KCo2As2 (I4/mmm)
functional: PBEsol
resistivity times mean free path, ρλ (along c): 79.13 10⁻¹⁶ Ω m²

amorphous 53.8SnO2-17.5In2O3-21.2ZnO-7.5Ga2O3 (mol%)
functional: r²SCAN+rVV10
remark: a learned potential made the glass
density: 6.388 g/cm³
Young's modulus: 113.229 GPa
mean coordination of the cations: 5.327
mean bond length: 2.063 Å
formation energy: -1.760 eV/atom

hexagonal Ba3InIr2O9 (P63/mmc, #194)
functional: r2SCAN
mean spins with what they induce (Ir): 0.39 μB

triclinic Ag2BGaSSe3 (P1, #1), ε_biax = -1% in the (001) plane
functional: PBEsol
remark: doubtful
static dielectric constant: 12

monoclinic Ag4InMg (C2/m, #12)
functional: r2SCAN
plasma frequency: 7.94 eV
rms Fermi velocity: 13.2 ×10⁵ m/s
resistivity times mean free path: 10.5 ×10⁻¹⁶ Ω m²
lowest plasma frequency: 7.70 eV
highest plasma frequency: 8.38 eV
resistivity times mean free path along best axis: 9.66 ×10⁻¹⁶ Ω m²

cubic Ag4F12Sr (Im-3m, #229)
functional: r2SCAN
net magnetic moment: 0.0 μB/atom

kutnahorite (C2CaMnO6)
functional: r²SCAN+U
mean electron effective mass: 1.70 m_e

amorphous 62.1TiO2-14.9Nb2O5-23WO3 (mol%)
functional: r²SCAN+rVV10
remark: a learned potential made the glass
density: 4.582 g/cm³
Young's modulus: 81.126 GPa
mean coordination of the cations: 5.423
mean bond length: 1.914 Å
formation energy: -2.902 eV/atom

monoclinic BiCoO6RuSr (Pc, #7)
functional: r²SCAN+U
mean electron effective mass: 4.00 m_e

hexagonal Ag2Pd3Sr (P6/mmm, #191)
functional: r2SCAN
states at the Fermi level per eV per atom of its element (Sr 4d): 0.16
states at the Fermi level per eV per atom of its element (Pd 4d): 0.38
states at the Fermi level per eV per atom of its element (Ag 4d): 0.037

orthorhombic Co4Fe6LuSi2 (Immm, #71)
functional: r2SCAN
largest atomic moment: 2.88 μB
magnetisation: 1.60 T
size of the spin polarisation at Fermi level: 46 %
lead of parallel spins over the best other order: 147 meV per magnetic atom

NiTi2O5 (Cmcm), (110) surface, ending in 2 O over O, from the bulk band edges
functional: r²SCAN+U
surface electron affinity: 4.0 eV

Mn2NiO8, Tc_Mn in a sheet, 1 out of 6
functional: GAM
remark: doubtful
electron affinity: 7.2 eV

SmAg2In (I4/mmm)
functional: LDA+U
volume: 21 Å³/atom
experiment: SmAg2In (Fm-3m): volume 21.45 Å³/atom (diffraction)

orthorhombic Al3PSb2 (Imm2, #44)
functional: PBEsol
remark: without LO-TO splitting
highest zone-center phonon frequency: 411 cm-1

monoclinic ordered AgGaSe0.5S1.5 (C2, #5), V_Ag, defect formation energy minimized over growth conditions
functional: r²SCAN with HSE06 band edges
formation energy with Fermi level in mid gap: 0.09 eV

cubic diamond (carbon), H_i–Ge_C
functional: r2SCAN
binding energy (positive if they attract) (Ge_C(0) + H_i(+1) → Ge_C–H_i(+1)): 0.31 eV
binding energy (positive if they attract) (Ge_C(0) + H_i(-1) → Ge_C–H_i(-1)): -0.33 eV

Ca2Ni4Ga3Ge (P-4m2)
functional: r2SCAN
spin polarisation at Fermi level: -9 %

Ti3SnO8 (Immm), electrons
functional: HSE06 with spin–orbit coupling
Seebeck coefficient at 300 K (doping 1e+18 per cm³): -536 μV/K
Seebeck coefficient at 300 K (doping 1e+19 per cm³): -340 μV/K
Seebeck coefficient at 300 K (doping 1e+20 per cm³): -166 μV/K
Seebeck coefficient at 300 K (doping 1e+21 per cm³): -63 μV/K

trigonal Fe2Pt (P-3m1, #164), P = 10 GPa
functional: PET-OMat-S (machine-learned potential)
volume: 12 Å³/atom

orthorhombic Mo3Ta4V (Pmmm, #47)
functional: r2SCAN
elastic constant (C44): 104 GPa
elastic constant (C55): 57.7 GPa
elastic constant (C66): 64.8 GPa

BaAu2F12 (P-4m2)
functional: r²SCAN+rVV10
energy above hull: 20 meV/atom
cohesive energy: 3.09 eV/atom
density: 5.00 g/cm³
formation energy with spin-orbit coupling: -1.756 eV/atom

tetragonal Ga2SeSi (I-42d, #122)
functional: r2SCAN
shear modulus: 38.0 GPa
Young's modulus: 95.0 GPa
Poisson ratio: 0.25
density: 4.42 g/cm³
hydrostatic bulk modulus: 63.9 GPa
universal anisotropy index: 0.46

CuHgInTe3 (Cm)
functional: r²SCAN with spin–orbit coupling
remark: The undoped crystal's own electrons and holes change the coefficient by 10 μV/K or more up to 10¹⁹ per cm³ at 300 K, up to 10¹⁹ at 600 K and up to 10²⁰ at 900 K, and the second set's often at heavier doping and lower temperature too. Those values, of which some even have their sign reversed, hang on the gap, and on giving electrons and holes the same relaxation time. r2SCAN usually makes a gap too narrow. HSE06 gives these bands a gap of 0.34 eV
undoped Seebeck coefficient (best conducting, 300 K): -85 μV/K
undoped Seebeck coefficient (best conducting, 600 K): -74 μV/K
undoped Seebeck coefficient (best conducting, 900 K): -86 μV/K
undoped Seebeck coefficient (second, 300 K): -38 μV/K
undoped Seebeck coefficient (second, 600 K): -27 μV/K
undoped Seebeck coefficient (second, 900 K): -41 μV/K